Computed values

Crystal	Symmetry	System	Functional	Volume [Å3/atom]	experiment
arsenic	Cmce	-	PBE+D3(BJ)	21.7	volume 22.43 Å³/atom (diffraction)
BaAg2SnS4	I222	-	r2SCAN+rVV10	24.7	volume 24.78 Å³/atom (diffraction)
HfSn3Se8	P-3m1	-	optB88-vdW	27.0	-
LiBeCl3	Cmc21	-	DFT-PBE	22.1	-
HfSiC2	P3m1	-	AM05	12.9	-
rock-salt zirconium nitride	-	-	DFT-PBEsol	11.8	volume 11.99 Å³/atom (diffraction)
WRu2In	Fm-3m	-	PET-MAD-S 1.6 (machine-learned potential)	15.5	-
K2CrVCl6	I4/m	-	r2SCAN+U	24.3	-
Hf3W2Si3	P63/mcm	-	DFT-PBE	16.7	-
rock-salt lead selenide	-	under 4 GPa pressure	rSCAN	27.5	PbSe (Fm-3m) at ambient pressure: volume 28.45 Å³/atom (120 K, diffraction)
Lu3ScPb2Te2	R-3m	-	DFT-r2SCAN	28.3	-
AgCuSn2	P-3m1	-	DFT-r2SCAN	20.9	-
BC8 germanium	-	under 4 GPa pressure	DFT-PBE	20.9	Ge (Fd-3m) at ambient pressure: volume 22.64 Å³/atom (298 K, diffraction)
HfTaCN	P3m1	-	revPBE	11.7	-
CaMnOS	Pmmm	-	DFT-PBE	17.6	-
(HF)(ClF)	Cmc21	-	r2SCAN+D4	15.2	-
Mn4Ni7Cu2Ge3	Cm	-	DFT-r2SCAN	12.0	-
CrRuCl6	C2	-	r2SCAN+U+rVV10	22.2	-
zinc-blende cadmium sulphide	F-43m	-	DFT (LDA)	24.0	volume 24.81 Å³/atom (diffraction)
SrGaSnH	P3m1	-	MACE-MPA-0 (machine-learned potential)	21.9	volume 22.59 Å³/atom (diffraction)
Ca4FeO5	C2/m	-	r2SCAN+U	13.0	-
Bi2Ge2AsTe5	R-3m	-	r2SCAN+D4	29.8	-
cesium dibromochloride	R3m	-	r2SCAN+rVV10	34.0	-
TiVMoC2	R3m	-	DFT-PBEsol	10.9	-